First electron affinity
- Mn: no stable anion
- Cd: no stable anion
- Rb: 0.49 eV
- Zn: no stable anion
- Al: 0.43 eV
- O: 1.46 eV
- Pt: 2.13 eV
- Dy: 0.015 eV
- Mg: no stable anion
- Ba: 0.14 eV